[experimental] EuCrO3 (Pnma, 20 atoms per cell, 295 K, powder XRD): volume of the conventional unit cell = 224.8 Å³, or 11.24 Å³ per atom
[experimental] C7H8ClNO3S (Cc, 84 atoms per cell, 173 K, diffraction): volume of the conventional unit cell = 874.7 Å³, or 10.41 Å³ per atom
[experimental] Mg2SiO4 (spinel, Fd-3m, Z = 8): volume of the conventional unit cell = 529.5 Å³, or 9.45 Å³ per atom
[experimental] Cu15Si4 (cubic, I-43d, 76 atoms per cell): volume of the conventional unit cell = 915.2 Å³, or 12.04 Å³ per atom
[experimental] GdInAu (P-62m, 9 atoms per cell, diffraction): volume of the conventional unit cell = 204.2 Å³, or 22.68 Å³ per atom
[experimental] TbCo2Ge2 (ThCr2Si2 type, I4/mmm, 10 atoms per cell, powder): volume of the conventional unit cell = 159.7 Å³, or 15.97 Å³ per atom
[experimental] MnO (Fm-3m, Z = 4, diffraction): volume of the conventional unit cell = 87.91 Å³, or 10.99 Å³ per atom
[experimental] CaTi2O4 (orthorhombic CaTi2O4 type (Bbmm), Cmcm, 28 atoms per cell, Bbmm setting, single crystal X-ray diffraction): volume of the conventional unit cell = 303.9 Å³, or 10.85 Å³ per atom
[experimental] KBF4 (Pnma, Z = 4, 293 K, synchrotron powder XRD): volume of the conventional unit cell = 334.5 Å³, or 13.94 Å³ per atom
[experimental] InGaS3 (hexagonal, P65, Z = 6, single crystal, 100 K, single-crystal X-ray diffraction): volume of the conventional unit cell = 675.3 Å³, or 22.51 Å³ per atom
[experimental] Th (β, bcc (A2), Im-3m, 2 atoms per cell, 1673 K): volume of the conventional unit cell = 69.93 Å³, or 34.97 Å³ per atom
[experimental] Ni5As2 (hexagonal, P63cm, 42 atoms per cell): volume of the conventional unit cell = 503 Å³, or 11.98 Å³ per atom
[experimental] Er4Si2S3O7 (I41/amd, Z = 8, diffraction): volume of the conventional unit cell = 1820 Å³, or 14.22 Å³ per atom
[experimental] ZrCo2 (MgCu2 type, Fd-3m, Z = 8): volume of the conventional unit cell = 333.5 Å³, or 13.90 Å³ per atom
[experimental] Er (hexagonal, P63/mmc, 2 atoms per cell): volume of the conventional unit cell = 61.41 Å³, or 30.70 Å³ per atom
[experimental] NpAs (Fm-3m, Z = 4, diffraction): volume of the conventional unit cell = 197.3 Å³, or 24.67 Å³ per atom
[experimental] La3Ni2O7 (2222 bilayer Ruddlesden-Popper polymorph, Cmcm, 48 atoms per cell, single crystal, 295 K, Amam setting, single-crystal X-ray diffraction): volume of the conventional unit cell = 604.8 Å³, or 12.60 Å³ per atom
[experimental] Fe2SiO4 (Fd-3m, Z = 8, single crystal, single-crystal X-ray diffraction): volume of the conventional unit cell = 558.9 Å³, or 9.98 Å³ per atom
[experimental] ZnGeP2 (chalcopyrite, I-42d, 16 atoms per cell): volume of the conventional unit cell = 321.1 Å³, or 20.07 Å³ per atom
[experimental] PrTl (CsCl type, Pm-3m, Z = 1, 298 K): volume of the conventional unit cell = 57.92 Å³, or 28.96 Å³ per atom
[experimental] BaAg5 (P6/mmm, Z = 1, diffraction): volume of the conventional unit cell = 134.5 Å³, or 22.42 Å³ per atom
[experimental] Eu2O3 (I213, Z = 16, diffraction): volume of the conventional unit cell = 1281 Å³, or 16.01 Å³ per atom
[experimental] BaFe12O19 (M-type hexaferrite, P63/mmc, 64 atoms per cell): volume of the conventional unit cell = 688.7 Å³, or 10.76 Å³ per atom
[experimental] FeBO3 (calcite type, R-3c, hexagonal axes, Z = 6, 298 K, X-ray powder diffraction): volume of the conventional unit cell = 268.8 Å³, or 8.96 Å³ per atom